Computed values

Formula & Space group & Case & Theory & Remark & Result & measured \\
\hline
tetragonal YU$_{2}$C$_{3}$ & I4/mmm & - & r2SCAN & - & magnetic moment 0.00 μ_B/atom & - \\
Ti$_{3}$Ge (110)/Pd$_{2}$Si (11$\bar{2}$1) & - & - & r2SCAN+rVV10 & - & work of separation 3.10 J/m2; minimum atom–atom distance between film and substrate 2.51 angstrom; Φ(Ti$_{3}$Ge) − Φ(Pd$_{2}$Si) -1.51 eV & - \\
monoclinic La$_{3}$Ga$_{3}$Al & C2/m & - & r2SCAN & - & worst-axis resistivity scaling figure of merit ρ$_{0}$ × λ 53.9 ×10⁻¹⁶ Ω m²; spin polarization P of the electric current -2 % & - \\
orthorhombic TiTaB & Cmcm & - & r2SCAN & - & density of states at the Fermi level 0.48 per eV per atom & - \\
orthorhombic Hf$_{2}$FeIr$_{3}$ & Cmmm & +1.5% [001] uniaxial strain & PBEsol & - & N(E) within ~0.2 eV of E$_{F}$ 0.777 states/eV per atom; spin polarisation near the Fermi level -34.66 %; highest spin moment of any atom 1.987 μB; E$_{strain}$ 1.974 meV per atom; σ$_{uniaxial}$ (tensile > 0) 2.522 GPa & - \\
monoclinic PbHfO$_{3}$ & C2/m & - & r2SCAN & - & calculated smallest direct gap 3.234 eV & PbHfO3 (perovskite, Pbam): band gap = 3.4 eV (optical measurement) \\
trigonal Ga$_{4}$Al$_{4}$TeSe$_{7}$ & P3m1 & +1% [11$\bar{2}$0] uniaxial strain & PET-MAD-S 1.6+D3(BJ) (machine-learned potential) & - & frequency of the lowest Γ-point optical mode (negative values denote imaginary frequencies) 12.04 cm^-1 & - \\
tetragonal NdFeTe$_{3}$ & P4/nmm & - & r2SCAN+rVV10 & - & density 6.72 g cm⁻³; decomposition energy (negative if stable) 91 meV per atom; density of states at the Fermi energy 0.23 per eV per atom & - \\
trigonal NiPtO$_{4}$ & P$\bar{3}$m1 & 2/2 SL & r2SCAN+rVV10 & - & average electron effective mass 1.27 m_e & - \\
hexagonal TiMnSi & P$\bar{6}$2m & - & r2SCAN+SOC & - & MCA energy 0.028 meV per magnetic atom; anisotropy field 0.39 T; hardness parameter κ 0.54; theoretical maximum energy product 90 kJ/m³; magnetization due to electron spin 0.67 T & - \\
amorphous As$_{0.26}$Te$_{0.33}$Se$_{0.41}$ & - & - & r2SCAN+rVV10 & a learned potential made the glass; this method failed its lab check; its conductivities tend to be low & κ$_{AF}$ at 300 K 0.137 W/m-K; thermal diffusivity at 300 K 0.110 mm²/s & - \\
rock salt YbS & - & - & r2SCAN & - & interband contribution to ε$_{2}$ at 3 eV 2.3; interband contribution to ε$_{2}$ at 5 eV 4.4 & - \\
monoclinic InAl$_{2}$As$_{3}$ & Cc & - & r2SCAN+rVV10 & - & elastic stiffness constant C$_{44}$ 34.3 GPa; elastic stiffness constant C$_{55}$ 34.0 GPa; elastic stiffness constant C$_{66}$ 42.6 GPa; elastic stiffness constant C$_{15}$ 11.8 GPa; elastic stiffness constant C$_{25}$ -11.8 GPa; elastic stiffness constant C$_{35}$ 0.1 GPa & - \\
tetragonal LaAuSb$_{2}$ & P4/nmm & - & HSE06+SOC & - & undoped thermopower S at 900 K with relaxation time inversely proportional to the DOS -60 μV K⁻¹ & - \\
trigonal Sr$_{4}$Ag$_{4}$AsPBi$_{2}$ & P3m1 & - & PET-MAD-S 1.6 (machine-learned potential) & - & E$_{form}$ -0.77 eV atom⁻¹ & - \\
BeO (11$\bar{2}$0)/trigonal SiO$_{2}$ (01$\bar{1}$1) & - & - & r2SCAN+rVV10 & - & work of separation 0.91 J/m2; minimum atom–atom distance between film and substrate 1.48 angstrom; interface dipole barrier -0.97 eV & - \\
triclinic NaCa$_{2}$Si$_{3}$O$_{8}$(OH) & P$\bar{1}$ & Al incorporated on the Si sublattice, 2i position, fractional coordinates 0.15, 0.55, 0.78 & r2SCAN with HSE06 band edges & - & luminescence band width at 300 K for capture of an electron by the defect with charge 0 1.03 eV & - \\
famatinite Cu3SbS4 & I-42m & +2.4% biaxial strain in the (100) plane & HSE06 & - & cell volume per atom 20.1 Å³ per atom & unstrained Cu3SbS4 (I-42m): volume = 19.49 Å³/atom (diffraction) \\
orthorhombic Ti$_{3}$GeO$_{8}$ & C222 & interstitial H atom & r2SCAN with HSE06 band edges & further charges may be stable & emission FWHM at 300 K for hole capture in charge state 0 0.60 eV & - \\
ReTeS & F-43m & - & r2SCAN+SOC & - & valence-band Δ$_{SO}$ 0.46 eV; valence-band spin splitting 3 meV; spin splitting of the conduction band 0.00 meV; coefficient α of the linear-in-k spin splitting in the conduction band 0.17 eV Å & - \\
triclinic CaP$_{3}$ & P$\bar{1}$ & - & r2SCAN+SOC & The undoped crystal's own electrons and holes change the coefficient by 10 μV/K or more up to 10¹⁹ per cm³ at 300 K, up to 10²⁰ at 600 K and up to 10²⁰ at 900 K, and the second set's often at heavier doping and lower temperature too. Those values, of which some even have their sign reversed, hang on the gap, and on giving electrons and holes the same relaxation time. r2SCAN usually makes a gap too narrow. HSE06 gives these bands a gap of 0.33 eV & intrinsic Seebeck coefficient along the direction of highest electrical conductivity at 300 K 82 μV K⁻¹; intrinsic Seebeck coefficient along the direction of highest electrical conductivity at 600 K 109 μV K⁻¹; intrinsic Seebeck coefficient along the direction of highest electrical conductivity at 900 K 120 μV K⁻¹; intrinsic Seebeck coefficient along the second most conductive axis at 300 K -86 μV K⁻¹; intrinsic Seebeck coefficient along the second most conductive axis at 600 K -105 μV K⁻¹; intrinsic Seebeck coefficient along the second most conductive axis at 900 K -123 μV K⁻¹ & - \\
triclinic As$_{2}$Te$_{2}$S & P$\bar{1}$ & - & r2SCAN+SOC & The undoped crystal's own electrons and holes change the coefficient by 10 μV/K or more up to 10¹⁹ per cm³ at 600 K and up to 10²⁰ at 900 K, and the second set's often at heavier doping and lower temperature too. Those values, of which some even have their sign reversed, hang on the gap, and on giving electrons and holes the same relaxation time. r2SCAN usually makes a gap too narrow. HSE06 gives these bands a gap of 0.74 eV & undoped electrical conductivity over relaxation time along the third principal axis at 300 K 0.00019 ×10¹⁸ per Ω m s; undoped electrical conductivity over relaxation time along the third principal axis at 600 K 0.031 ×10¹⁸ per Ω m s; undoped electrical conductivity over relaxation time along the third principal axis at 900 K 0.20 ×10¹⁸ per Ω m s & - \\
pyrargyrite (Ag$_{3}$SbS$_{3}$) & - & electron transport & HSE06+SOC & - & highest power factor normalised by the relaxation time at 300 K with a Seebeck coefficient of magnitude no less than 100 microvolts per K 11 ×10¹⁰ W/(m K² s) & - \\
Na2Cu7O2(SeO3)4Cl4 & P-1 & - & r2SCAN & - & valence-band effective DOS at 300 K 2.5e+20 cm⁻³; energy offset ΔE to the next same-spin valence band 0.01 eV; energy separation between the spin-up and spin-down valence-band maxima 0.39 eV & - \\
cubic CoGaGe & F$\bar{4}$3m & - & r2SCAN & - & reflection dip wavelength λ$_{dip}$ 580 nm; dip reflectance 43 % & - \\
CaC2-type BaC$_{2}$ & - & - & r2SCAN-L & - & E$_{form}$ -0.11 eV atom⁻¹ & formation enthalpy = -18 kcal/mol (298 K) \\
triclinic Au$_{2}$P$_{2}$TeSe$_{3}$ & P1 & - & r2SCAN+D3(BJ) & - & E$_{form}$ -0.03 eV atom⁻¹ & - \\
CuAu-ordered GaAlN$_{2}$ & P$\bar{4}$m2 & Si incorporated on the Al sublattice, optimal growth conditions for forming the defect & r2SCAN with HSE06 band edges & - & formation energy (charge +1, Fermi level at VBM) -2.54 eV; formation energy (charge 0, Fermi level at VBM) 1.58 eV & - \\
monoclinic C$_{11}$H$_{21}$NO$_{7}$ & P2$_{1}$ & - & r2SCAN+rVV10 & - & effective mass of electrons along the crystallographic b axis 5.2 m_e; electron effective mass along a 21 m_e & - \\
rhombohedral CaCuZnAl & R3m & - & r2SCAN & - & Cu NQCC (absolute value) 21.2 MHz; frequency of the uppermost Cu NQR line 10.6 MHz; electric field gradient V$_{zz}$ at Zn 6.50 ×10²¹ V/m²; asymmetry parameter η of the Zn EFG tensor 0.00; Zn NQCC (absolute value) 19.2 MHz; frequency of the uppermost Zn NQR line 5.75 MHz & - \\
tetragonal SrCaZn & P4/nmm & - & r2SCAN & - & G 14 GPa; Young's modulus E 35 GPa & - \\
cubic Li$_{6}$O$_{2}$Te & Fd$\bar{3}$m & - & r2SCAN & - & cell volume per atom 13.1 Å³ per atom & - \\